Computed values

Compound; Space group; System; Theory; Result; experiment
magnesium yttrium selenide MgY₂Se₄; R3̄m; -; r²SCAN+D3(BJ); lowest zone-center optical phonon frequency (negative if imaginary) 19.58 cm-1; -
alpha-tin monosulfide; -; at 4 GPa; r2SCAN meta-GGA; "lowest zone-center optical phonon frequency (negative if imaginary) 44.76 cm-1; Tr(κL)/3 at 300 K 3.001 W/m·K; direction-averaged lattice contribution to the thermal conductivity at 300 K with every element isotopically pure 3.074 W/m·K"; SnS (Pnma) at ambient pressure: thermal conductivity 1.23 W/(m K) (polycrystal, 295 K, less the electrons' part, laser flash)